Task: estimate the r²SCAN result for tetragonal Ta₂NbAu₂ (I4/mmm).
Answer: n(Ta 5d) per atom summed over filled states 3.9, centre of gravity of the occupied Ta 5d states with respect to the Fermi energy -2.29 eV, n(Nb 4d) per atom summed over filled states 4.4, centre of gravity of the occupied Nb 4d states with respect to the Fermi energy -1.89 eV, n(Au 5d) per atom summed over filled states 9.5 and centre of gravity of the occupied Au 5d states with respect to the Fermi energy -5.36 eV

Task: estimate the mBJ result for orthorhombic Li₂AgAuSnS₄ (I222).
Answer: computed VBM–CBM gap 1.60 eV

Task: estimate the r2SCAN+rVV10 result for orthorhombic SiOF₂ (Pnna).
Answer: electric field gradient Vzz at Si 1.22 ×10²¹ V/m², silicon electric field gradient (EFG) asymmetry parameter 0.92, electric field gradient Vzz at O 8.59 ×10²¹ V/m², oxygen electric field gradient (EFG) asymmetry parameter 0.44, O quadrupolar coupling constant CQ (absolute value) 5.32 MHz and highest ν_NQR(O) 1.54 MHz

Task: estimate the r²SCAN result for monoclinic Ca₂Mg₃Ga₂ (C2/m).
Answer: absorption cross section per unit volume of a small sphere in water from 400 to 700 nm 22 μm²/μm³ and absorption cross section per unit volume of a small sphere in water from 700 to 1350 nm 3.8 μm²/μm³

Q: What does r2SCAN with spin–orbit coupling give for hole transport in hexagonal LiTcO₄·3H₂O (P6₃mc) (remark: The holes are so heavy that they may hop rather than move in bands, which the calculation assumes)?
A: The absolute Seebeck coefficient S(T = 900 K) at doping level N = 1e+18 cm⁻³ is 887 uV/K, the absolute Seebeck coefficient S(T = 900 K) at doping level N = 1e+19 cm⁻³ is 689 uV/K, the absolute Seebeck coefficient S(T = 900 K) at doping level N = 1e+20 cm⁻³ is 491 uV/K and the absolute Seebeck coefficient S(T = 900 K) at doping level N = 1e+21 cm⁻³ is 292 uV/K.

Q: What does r²SCAN give for Mg2GaSbO6 (R3)?
A: The electron Fröhlich parameter αe is 1.47, the electron-polaron binding energy Eb is 118 meV, the electron effective mass including polaronic renormalisation is 0.47 m₀ and the effective LO phonon energy ħω_LO is 78 meV.

Q: What does r2SCAN+rVV10 give for amorphous Ge50Sb20S30 (remark: a learned potential made the glass; this method failed its lab check; its conductivities tend to be low)?
A: The Allen-Feldman thermal conductivity at 100 K is 0.191 W m⁻¹ K⁻¹, the Allen-Feldman thermal conductivity at 150 K is 0.208 W m⁻¹ K⁻¹, the Allen-Feldman thermal conductivity at 200 K is 0.215 W m⁻¹ K⁻¹, the Allen-Feldman thermal conductivity at 250 K is 0.218 W m⁻¹ K⁻¹, the Allen-Feldman thermal conductivity at 400 K is 0.222 W m⁻¹ K⁻¹ and the Allen-Feldman thermal conductivity at 500 K is 0.223 W m⁻¹ K⁻¹.

Q: What does r²SCAN give for tetragonal TmFe₂Si₂ (I4/mmm) (remark: metallic, and in good metals electrons carry most of the heat)?
A: The B/G is 1.88, the longitudinal wave velocity is 5.58 km/s, the transverse wave speed cT is 3.11 km/s, the average sound speed v_avg is 3.46 km/s, the θD is 417 K and the minimum lattice thermal conductivity is 1.1 W m⁻¹ K⁻¹.

Q: What does r2SCAN+U shifted to the HSE06 gap give for Ni5O6 (C2/m)?
A: The computed energy difference ΔE (absorption onset minus band gap) is 0.34 eV, the photon energy hν at the 10 per micron onset of direct absorption is 2.08 eV, the direct-transition absorption coefficient α(589 nm) is 12 per μm and the η_max of an ideal 0.5 μm thick solar cell (direct transitions only) is 18.8 %.

Experiment gives unstrained CaMg2Sb2 (P-3m1) a thermal conductivity of 4.55 W/(m K) (polycrystal, 295 K, laser flash).
Q: What does r²SCAN give for trigonal CaMg₂Sb₂ (P3̄m1) (+0.5% [112̄0] uniaxial strain)?
A: The wavenumber of the lowest-lying optical phonon at the Brillouin zone centre (negative if imaginary) is 79.56 cm-1, the direction-averaged lattice contribution to the thermal conductivity at 300 K is 5.380 W m⁻¹ K⁻¹, the in-plane (⊥ c) lattice thermal conductivity at 300 K is 5.601 W m⁻¹ K⁻¹, the c-axis lattice thermal conductivity at 300 K is 4.937 W m⁻¹ K⁻¹ and the mean phonon thermal conductivity κph at 300 K, excluding phonon-isotope scattering is 5.453 W m⁻¹ K⁻¹.

Q: What does PBEsol give for trigonal MgCd₂SeTe₂ (P3m1) (remark: doubtful)?
A: The relative permittivity εr (electronic contribution, averaged over directions) is 7.631 and the isotropically averaged refractive index n(λ → ∞) is 2.762.

Q: What does r²SCAN give for orthorhombic Mg₁₁Mn₂O₁₃ (Immm)?
A: The avg. spin mag. moment per Mn (own + induced) is 4.93 μB.